Within DFT-PBEsol, La2YLuO6 in P21/c is found to have a formation energy of -3.54 eV/atom.
Within revPBE, Sm-211 (CuSm₂BaO₅) is found to have a formation energy of -2.46 eV/atom.
Within DFT-r2SCAN, InPt₂Ce in P6₃/mmc is found to have a formation energy of -1.00 eV/atom.
Within DFT-HSE06, La2ZrS5 in Pnma is found to have a formation energy of -2.23 eV/atom.
Within optB86b-vdW, B3 AlSb is found to have a formation energy of -0.17 eV/atom. As measured, it has a formation enthalpy of -50.2 kJ/mol, or -0.26 eV/atom (zincblende, 300 K).
Within r²SCAN+rVV10, CaCd7Al4As4S8 in R3m is found to have a formation energy of -0.84 eV/atom.
Within r²SCAN+rVV10, Co₂YSi₂ in I4/mmm is found to have a formation energy of -0.78 eV/atom.
Cu2CoF9 in C2/m was studied in r²SCAN+U, where its formation energy equals -1.79 eV/atom.
epsilon-InSe was studied in r²SCAN+rVV10, where its formation energy equals -0.65 eV/atom. In experiments on InSe (R3m), the formation enthalpy is -118 kJ/mol (at 298 K).
ZnRa₂TeO₆ in Fm3̄m was studied in revTPSS (remark: doubtful: it includes the strain energy of another functional's geometry), where its formation energy equals -1.97 eV/atom.
AlCu₆Sr in Immm was studied in DFT-r2SCAN, where its formation energy equals -0.07 eV/atom.
Within DFT-HSE06, SnCa₆S₈ in Fm3̄m (remark: doubtful: it includes the strain energy of another functional's geometry) is found to have a formation energy of -1.92 eV/atom.